Crystal & Symmetry & Case & Method & Remark & Volume [Å³/atom] & experiment \\
\hline
LaSbS3 & P21/c & - & r2SCANh & - & 25.4 & - \\
PbB₄O₇ & Pmn2₁ & - & r²SCAN & - & 8.6 & volume = 8.58 Å³/atom (293 K, diffraction) \\
TiIn₂ & I4₁/amd & - & r²SCAN & - & 20.2 & - \\
Ca4Co3C5 & P-1 & - & r²SCAN & - & 15.8 & - \\
RbSe₃Br & R3m & - & r²SCAN & - & 36.6 & - \\
PtHg₅ & P-62m & - & BEEF-vdW & - & 23.3 & - \\
Sr₂Pt₄Sn₃Si & P-4m2 & - & r²SCAN & - & 22.1 & - \\
Ag2Be17S18 & P-421m & - & r²SCAN & - & 14.7 & - \\
Cd₃In₂GaP₃Se₃ & Cm & - & r²SCAN & - & 26.1 & - \\
In₂Bi & Immm & - & r2SCAN+rVV10 & - & 28.7 & - \\
Mn3ZnO4 & P-43m & - & HSE06 & not the ground state & 13.2 & - \\
BaMn₂PSb & I4mm & spins alternating (001) planes & PBEsol & - & 20.5 & - \\
sodalite-type LaB₃C₃ & - & - & r²SCAN & - & 8.5 & - \\
C13H14N2O3S & P-1 & - & r2SCAN+rVV10 & - & 9.4 & - \\
Cu0.75Ag0.25GaSe2 & I-42d & random alloy & r²SCAN & - & 22.6 & - \\
Cr₂MoSi & Ama2 & - & PBEsol & - & 12.3 & - \\
Si₂CN₄ & Aea2 & +1.2% uniaxial strain along [100] & PET-MAD-S 1.6 (machine-learned potential) & - & 13.3 & - \\
Au₆SnSb₂ & Fdd2 & - & r²SCAN & - & 21.9 & - \\
Pb3CdS4 & R-3m & - & r²SCAN & - & 24.9 & - \\
B₀.₆₂₅Ga₀.₃₇₅N & P6₃/mmc & random solid solution & r2SCAN+rVV10 & The cell didn't keep the structure that is given, since its atoms moved up to 1.1 Å from their sites, so its values are those of a distorted form & 10.2 & - \\
Nb₄CuGaC₂ & P-6m2 & - & r²SCAN & - & 14.2 & - \\
Rb3Ag2PdF9 & P-3m1 & - & r²SCAN & - & 16.4 & - \\
NiZr₇Te₁₄ & P3 & - & r²SCAN & - & 30.3 & - \\
WC-type ZrSe & - & - & r²SCAN & - & 20.1 & - \\